DFT results

According to r²SCAN+rVV10, C10H14B2Cl4N2O4Pt (P-1) has a ratio of bulk modulus to shear modulus of 2.84, a longitudinal wave velocity of 3.27 km/s, a shear wave velocity of 1.60 km/s, a Debye velocity of 1.80 km/s, a Θ$_{D}$ of 240 K and a minimum lattice thermal conductivity of 0.72 W m⁻¹ K⁻¹.
According to GGA-PBEsol, CaO has a formation energy per atom of -3.07 eV atom⁻¹. In the lab, CaO (Fm-3m) shows a formation enthalpy of -635.1 kJ/mol (cubic, 298 K).
At the r²SCAN level, interstitial C next to interstitial F in 4H-SiC (P63mc) (remark: the host may rearrange around C_i–F_i(+1)) shows an E$_{b}$ (isolated defects minus complex) for (C$_\text{i}$-F$_\text{i}$)$^{+}$ from C$_\text{i}^{2+}$ + F$_\text{i}^{-}$ of 2.04 eV.
According to r²SCAN+rVV10, Im-3m Li(110) on P4/mmm MnAl(101) has a work of separation of 1.87 J m⁻², a minimum atom–atom distance between film and substrate of 2.53 angstrom and a ΔΦ (Li relative to MnAl) of -1.40 eV.
According to r²SCAN, Mg$_{3}$Ni$_{2}$Ga (No. 227) has a plasma energy of 4.21 eV, an rms electron group velocity at E$_{F}$ of 5.25 ×10⁵ m/s and a ρ$_{0}$ × λ of 15.3 ×10⁻¹⁶ Ω m².
According to r²SCAN, Cu$_{5}$Au$_{3}$In (No. 44) has a calculated density of 12.89 g/cm³, an average nearest-neighbor distance ⟨d$_{NN}$⟩ of 2.631 angstrom, a cell parameter a of 3.687 angstrom, a b-axis lattice constant of 8.519 angstrom, a cell parameter along the c axis of 8.397 angstrom and a mean Cu–neighbor distance (12 nearest neighbors) of 2.734 angstrom.
At the r²SCAN level, Zr$_{2}$AuZn (No. 123) shows a formation energy per atom of -0.39 eV atom⁻¹.
According to r²SCAN+SOC, neutral Si on the Pt site (Si$_\text{Pt}$) (5-fold site) in La$_{2}$Pt$_{3}$AgSi$_{4}$ (No. 115) (40-atom cell, μ$_{i}$ = μ$_{i}$(pure element)) (remark: doubtful: it includes the strain energy of another functional's geometry) has an E$_{form}$ of 2.01 eV.
At the r²SCAN level, Sb$_{3}$O$_{7}$ (No. 74) shows a real permittivity ε′ at 633 nm of 3.8 and a dielectric loss factor ε″ at 633 nm wavelength of 0.14.
According to r²SCAN, LaPd$_{3}$Au$_{9}$ (No. 12) has a ρ × λ (worst axis) of 25.4 ×10⁻¹⁶ Ω m².
According to HSE, Ti$_{3}$WPd$_{2}$ (No. 65) (pressure: 3 GPa) has a V/N of 15.3 Å³ per atom.
According to r²SCAN, Rb3YNb2O8 (P-3m1) has an E(VB) − E(VB−1) of 0.00 eV.
At the r²SCAN level, Y$_{3}$Al$_{5}$O$_{12}$ garnet shows a theoretical minimum direct energy gap of 5.10 eV. Experimentally, it has a band gap of 8.0 eV.
At the r²SCAN level, TaCrCo (No. 74) shows a V/N of 13.3 Å³ per atom.
At the r²SCAN + SOC level, Sr$_{3}$Te$_{2}$S (No. 164) shows an intrinsic carrier conc. (T = 900 K) of 9.4e+14 cm^-3.
According to r²SCAN+U, V4OF11 (P1) has an effective density of states at the valence band edge at 300 K of 2.2e+20 cm^-3 and a valence-band separation E$_{v1}$ − E$_{v2}$ within the VBM spin channel of 0.09 eV.